First-principles data

| Crystal | Symmetry | Case | Method | Remark | Result | observed |
|---|---|---|---|---|---|---|
| K8Cr4UO18(NO3)2 | P-1 | - | DFT-HSE06 | - | calculated smallest direct band-gap energy Eg,dir 4.24 eV; calculated band gap with SOC 4.11 eV; calculated minimum vertical band gap in the presence of SOC 4.14 eV | - |
| Hf2TaS5Te | P3m1, no. 156 | -0.8% biaxial strain parallel to (0001) | DFT-r2SCAN | - | N(E) within ~0.2 eV of EF 0.331 states/eV per atom | - |
| Au2GeBr6 | C2/c | - | r²SCAN+rVV10 | - | centroid of the occupied Br 4p PDOS (E_VBM = 0) -3.12 eV | - |
| Ti3AlN | Pm-3m, no. 221 | -3% biaxial strain parallel to (111) | SCAN+rVV10 | - | mean atomic volume 13.5 Å³ per atom | - |
| Zr2TiC2(010) slab | C2/m, no. 12 | - | DFT-r2SCAN | - | WF 3.58 eV | - |
| Ra3Sn2O5S2(001) slab | I4/mmm, no. 139 | - | r²SCAN+rVV10 | - | surface ionization potential 5.15 eV | - |
| Ti2MoC2N | P63/mmc | - | PBEsol with the coupling to phonons | - | electronic heat capacity coefficient γel 12.78 mJ/(mol K²) | - |
| Ta4NbW | P4/mmm, no. 123 | - | PBEsol + SOC | - | intrinsic resistivity at 300 K 15.0 μΩ cm | - |
| La4MgMo2O12 | P-1, no. 2 | - | r²SCAN+U | - | energy above the ground-state hull 46 meV atom⁻¹; theoretical density 6.17 g/cm³ | - |
| gallium antimonide (110) (F-43m)/zinc sulfide (110) (F-43m) stack | - | - | r²SCAN+rVV10 with HSE06 band edges | - | hole barrier from GaSb into ZnS 1.82 eV; electron barrier from ZnS into GaSb -0.96 eV | - |
| HgMg3Se4 | Amm2, no. 38 | - | DFT-r2SCAN | - | orientationally averaged electronic relative permittivity εr,∞ 5.401; long-wavelength index of refraction (isotropic average) 2.324 | - |
| MgHgCd2S4 | I-42m, no. 121 | - | DFT-r2SCAN | - | calculated energy band gap 1.61 eV | - |
| Hf2Sb2S7 | Imm2, no. 44 | - | r²SCAN+rVV10 | - | ΔEf -1.01 eV/atom | - |
| Y3ScO6 | Cmc2_1, no. 36 | Mg-for-Sc substitution | r²SCAN with HSE06 band edges | - | zero-phonon energy for electron capture at a centre of charge 0 4.40 eV; E_rel (e⁻ capture at q = 0) 1.26 eV; mean energy of the phonons coupled to electron capture by a center of charge 0 57 meV; lower-bound estimate of the Huang–Rhys parameter S for electron trapping in charge state 0 22.1; classical electron capture barrier for charge state 0 1.95 eV; Eem (radiative e⁻ capture, initial charge 0) 3.14 eV | - |
| Ru2Sb3Te | Pm, no. 6 | - | DFT-r2SCAN | - | total magnetic moment per atom 0.00 μB per atom | - |
| Cd5SSeTe3 | R3m, no. 160 | +1.6% axial strain along [0001] at fixed cross-section | Stillinger-Weber (force field) | without LO-TO splitting | highest optical phonon frequency at Γ 334 cm^-1 | - |
| Sr2PdSb | P2_1/m, no. 11 | - | r²SCAN+rVV10 | - | energy above the ground-state hull 137 meV atom⁻¹; cohesive energy 3.68 eV/atom; theoretical density 5.43 g/cm³; energy of formation including the spin-orbit interaction -0.891 eV/atom | - |
| Mg2Ni3Sn | R-3m, no. 166 | - | DFT-r2SCAN | - | C11 190 GPa; C12 63.4 GPa; C13 79.9 GPa; C33 231 GPa; C44 57.1 GPa; C14 16.5 GPa | - |
| SrAg2GaZn | Imm2, no. 44 | - | DFT (LDA) | doubtful: it relaxed to a cell whose proportions differ from the given one's by over 8% | N(E) within ~0.2 eV of EF 0.495 states/eV per atom | - |
| Mg2Ni5B4(001) slab | C2/m, no. 12 | non-spin-polarized | DFT-r2SCAN | - | E_surf 1.24 J/m2 | - |
| NaTiO(AsO4) | P2_1/c, no. 14 | - | DFT-r2SCAN | - | m*_DOS (electrons) 1.6 m_e; Nc at room temperature 4.9e+19 cm⁻³; energy separation between the two lowest conduction bands 0.20 eV; effective mass (holes) 5.1 m_e; hole DOS mass mdh 13 m_e; effective density of states for holes at room temperature 1.2e+21 cm⁻³ | - |
| Sc2Pt4Al3 | Cmce | - | DFT-r2SCAN | - | interband part of Im ε(ω) at a photon energy of 3 eV 12; interband part of Im ε(ω) at a photon energy of 5 eV 8.4 | - |
| Ga4Al4N7P | Cm, no. 8 | neutral Ga vacancy (site 2 of 4), pure-element reservoirs, 32-atom supercell | DFT-PBEsol | - | ΔEf 5.76 eV | - |
| Ca3WO6 | P21/c | - | DFT-HSE06 | - | calculated energy band gap 4.72 eV | band gap = 3.6 eV (powder, diffuse reflectance) |